First-principles data

At the optB88-vdW level, Pb$_{2}$GeSn in Pmm2 (under 4.5 GPa) shows a volume per atom of 33 Å³/atom.
At the PET-OMat-S (machine-learned potential) level, Ti$_{2}$AlN in P6$_{3}$/mmc (+0.8% axial strain in the [0001] direction) shows a volume per atom of 13 Å³/atom.
At the r²SCAN+rVV10 level, C$_{14}$H$_{14}$ClN$_{3}$O in P-1 shows a volume per atom of 10 Å³/atom.
At the r²SCAN level, CuPdRhSe$_{4}$ in Imma shows a volume per atom of 20 Å³/atom.
According to DFT-LDA, carbonyl sulphide in R3m has a volume per atom of 18 Å³/atom.
At the r²SCAN+rVV10 level, NbNi$_{2}$ in Immm shows a volume per atom of 13 Å³/atom.
At the r²SCAN+rVV10 level, Rb2S2 in Immm shows a volume per atom of 36 Å³/atom. Experiment gives Rb2S2 (R-3m) a volume of 39.38 Å³/atom (diffraction).
According to r²SCAN, K$_{5}$Tl(CO$_{3}$)Se$_{3}$ in P-1 has a volume per atom of 24 Å³/atom. Experiment gives it a volume of 23.50 Å³/atom (100 K, diffraction).
According to GGA-PBEsol, TaNbMo$_{8}$ in P4/m (+1% isotropic strain within the (100) plane) has a volume per atom of 16 Å³/atom.
At the GGA-PBEsol level, Sc2SbTe in P4/mmm shows a volume per atom of 24 Å³/atom.
At the r²SCAN level, Ca2YFe6As6 in I4/mmm shows a volume per atom of 18 Å³/atom.
According to r²SCAN+rVV10, Ag$_{5}$Hf$_{2}$F$_{13}$ in P1 has a volume per atom of 14 Å³/atom.
At the r²SCAN level, Nb4V3Mo4 in C2/m shows a volume per atom of 16 Å³/atom.
At the r²SCAN level, Au$_{4}$InGe in C2/m shows a volume per atom of 20 Å³/atom.
At the r²SCAN level, NiCr$_{2}$Te$_{4}$ in Fd-3m shows a volume per atom of 24 Å³/atom.
According to r²SCAN+rVV10, VP$_{5}$O$_{15}$ in P2$_{1}$/m has a volume per atom of 14 Å³/atom.
According to GGA-PBEsol, CdHgO$_{2}$ in P4/nmm has a volume per atom of 14 Å³/atom. Measurements on CdHgO2 (C2/m) find a volume of 15.04 Å³/atom (diffraction).
According to r²SCAN, delafossite silver indium oxide in R-3m has a volume per atom of 15 Å³/atom. Measurements on it find a volume of 14.63 Å³/atom (diffraction).
According to MACE-MPA-0 (machine-learned potential), ruthenium diboride in Pmmn (-0.5% isotropic strain within the (100) plane) has a volume per atom of 9 Å³/atom. As measured, unstrained RuB2 (Pmmn) has a volume of 8.97 Å³/atom (diffraction).
At the r²SCAN level, Sr$_{3}$Ag$_{4}$Sn$_{7}$ in C2/m shows a volume per atom of 26 Å³/atom.
At the HSE06+D3 level, germanium(IV) selenide in P-3m1 shows a volume per atom of 22 Å³/atom.
At the HSE06+D3 level, CeOBr2 in P63/mmc shows a volume per atom of 22 Å³/atom.
At the r²SCAN level, Mg$_{2}$Hg$_{2}$Se$_{3}$Te in P3m1 (-1% isotropic strain within the (0001) plane) shows a volume per atom of 29 Å³/atom.
At the r²SCAN level, Cu$_{3}$InO$_{3}$ in C2/c shows a volume per atom of 13 Å³/atom.
According to r²SCAN, Hf$_{3}$Ni$_{2}$PdAl$_{3}$ in P-62m has a volume per atom of 16 Å³/atom.
According to r²SCAN, Sr4Pt3Ag in Pmm2 has a volume per atom of 27 Å³/atom.
According to r²SCAN, Ru$_{2}$Ni$_{3}$Al$_{5}$ in Cmmm has a volume per atom of 12 Å³/atom.
At the GGA-PBEsol level, MgCd$_{3}$Te$_{4}$ in Amm2 shows a volume per atom of 34 Å³/atom.
At the r²SCAN level, In$_{3}$GaP$_{3}$As in Amm2 shows a volume per atom of 25 Å³/atom.
According to GGA-PBEsol, SrRh$_{2}$Si$_{2}$ in I4/mmm has a volume per atom of 17 Å³/atom.
At the HISS+SOC level, niobium monoarsenide in I4$_{1}$md (+2.4% isotropic strain within the (100) plane) shows a volume per atom of 18 Å³/atom. As measured, unstrained NbAs (I41md) has a volume of 17.39 Å³/atom (diffraction).
According to DFT-LDA, ScPt$_{6}$Zn in P4/mmm has a volume per atom of 15 Å³/atom.